Simulation summary

Q: What does r2SCAN+rVV10 give for hexagonal MoSe2(0001) grown on monoclinic ScAl3N4(010) [wurtzite (11-20)]?
A: The work of separation per unit area is 0.43 J m⁻², the shortest interatomic distance across the interface is 3.01 angstrom and the interface dipole is 0.16 eV.

Q: What does r2SCAN give for C2GeInSc4 [No. 187]?
A: The bandwidth of hyperbolic dispersion is 0.52 eV and the avg. Im ε_inter for λ from 800 to 2500 nm is 14.

Q: What does r2SCAN give for Co3Rh2Pt2 [C2/m]?
A: The Rh-site V_zz is 1.17 ×10²¹ V/m² and the (V_xx − V_yy)/V_zz at the Rh site is 0.69.

Q: What does r2SCAN+rVV10 give for Cs2EuI4 [I4/mmm]?
A: The m(Eu) is 6.91 μ_B.

Task: estimate the r2SCAN result for MgPt3Sn4Sr2 [No. 115].
Answer: nearest-neighbour bond length d(Pt–Sn) 2.66 angstrom, nearest-neighbour bond length d(Mg–Sn) 2.79 angstrom and nearest-neighbour bond length d(Sr–Sn) 3.48 angstrom

Task: estimate the r2SCAN result for BaMg2Sr2 [No. 127].
Answer: nearest-neighbour bond length d(Sr–Mg) 3.55 angstrom and d_NN(Ba–Ba) 3.97 angstrom

Q: What does rigid-ion Morse (force field) give for MgO2Zn [No. 187] (pressure: 8 GPa)?
A: The mean atomic volume is 10.5 Å³ per atom.

Q: What does r2SCAN+rVV10 shifted to the HSE06 gap give for SrSn2Cl6·5H2O [No. 15]?
A: The refractive index n (λ → ∞) is 1.84, the electronic part of the relative permittivity (ε_el) is 3.40, the refractive index at 589 nm is 1.89, the long-wavelength birefringence is 0.037, the birefringence Δn at 589 nm is 0.041 and the V-number is 24.

Q: What does r2SCAN give for TaB2 on a GaAs(110) substrate?
A: The interfacial energy is 1.22 J m⁻².

Q: What does Eliashberg theory (on r2SCAN's linear response, with PBEsol's spin-orbit correction) give for CaTa2Al4 [I4/mmm] (spin-orbit: if heavy)?
A: The clean-limit coherence length (r2SCAN, with any SOC correction) is 3524 nm and the electron–phonon coupling constant times mean square phonon energy (r2SCAN, including any spin–orbit correction) is 205 meV².

Task: estimate the PBEsol+D3(BJ) result for S2Sb [No. 12].
Answer: lowest zone-center optical phonon frequency (negative if imaginary) 55.93 cm-1

Task: estimate the r2SCAN result for Sr2GaRuO6 [Fm-3m].
Answer: nearest-neighbour bond length d(Ru–O) 1.94 angstrom, nearest-neighbour bond length d(Ga–O) 1.96 angstrom and nearest-neighbour bond length d(Sr–O) 2.76 angstrom

Task: estimate the r2SCAN+rVV10 result for BaCl5La [No. 15].
Answer: nearest-neighbour bond length d(La–Cl) 2.86 angstrom and nearest-neighbour bond length d(Ba–Cl) 3.17 angstrom

Q: What does HSE06 give for M'-yttrium orthotantalate [No. 13] (shear strain of +4.5% between the [010] and [100] directions)?
A: The computed energy gap is 5.78 eV.
In the lab, YTaO4 (P2/c) shows an optical gap of 5.1 eV (at an unstated temperature, from absorption and luminescence, on a powder).

Q: What does r2SCAN give for GaSiO3 [P43212]?
A: The computed energy gap is 3.75 eV.

Q: What does r2SCAN give for Sr2AsCl [R-3m] (+1% biaxial strain in the (0001) plane)?
A: The unit cell dimension a is 4.558 angstrom, the c lattice constant is 21.09 angstrom, the ρ is 3.749 g/cc, the mean distance to the closest neighbouring atom is 3.117 angstrom, the shortest Sr–X distance (X in the first shell) is 3.066 angstrom and the maximum first-shell bond length around strontium is 3.271 angstrom.